Computed values

Crystal	Space group	Method	Result	observed
C13H12BrCl2NO5	P-1, No. 2	r2SCAN+rVV10	E above hull 354 meV/atom; cohesive energy 4.71 eV/atom; calculated density 1.87 g cm⁻³	-
Ag4(SO4)Te	P2_13, No. 198	r²SCAN	G-modulus 16.0 GPa; E-modulus 42.7 GPa; Poisson's ratio ν 0.34; calculated density 6.51 g cm⁻³; hydrostatic bulk modulus 43.8 GPa; universal anisotropy index A^U 0.03	-
Mg2HgS3	Fdd2, No. 43	HSE06	electronic contribution to the dielectric constant 4.68; index of refraction 2.16; Δn 0.009; electronic zero-frequency reflectivity R(0) 0.135; electronic polarizability 18.7 Å³ per formula unit	-
β′-LiZr2(PO4)3	-	r²SCAN	n(Zr 4d) per atom summed over filled states 1.7; band center ε_4d − E_VBM of occupied Zr states -3.89 eV; n(P 3p) per atom summed over filled states 1.0; band center ε_3p − E_VBM of occupied P states -5.04 eV; n(O 2p) per atom summed over filled states 5.0; band center ε_2p − E_VBM of occupied O states -2.70 eV	-
CoPS	Pbca, No. 61	HSE06+SOC	undoped Seebeck coefficient α at 900 K (scattering rate ∝ DOS) 851 uV/K	-
Sr8Ni3N8	C2/m, No. 12	r²SCAN	electron band mass 5.90 m₀	-
RbAgPuS3	Cmcm	r2SCAN+rVV10	n(Rb 4p) per atom summed over filled states 6.0; band center ε_4p − E_VBM of occupied Rb states -10.62 eV; n(Ag 4d) per atom summed over filled states 9.7; band center ε_4d − E_VBM of occupied Ag states -4.02 eV; n(Pu 6d) per atom summed over filled states 2.5; n(Pu 5f) per atom summed over filled states 5.1	-
C15 NbCr2	Fd-3m	revPBE+D3	ΔEf -0.02 eV/atom	formation enthalpy -8.701 kJ/mol (drop solution calorimetry)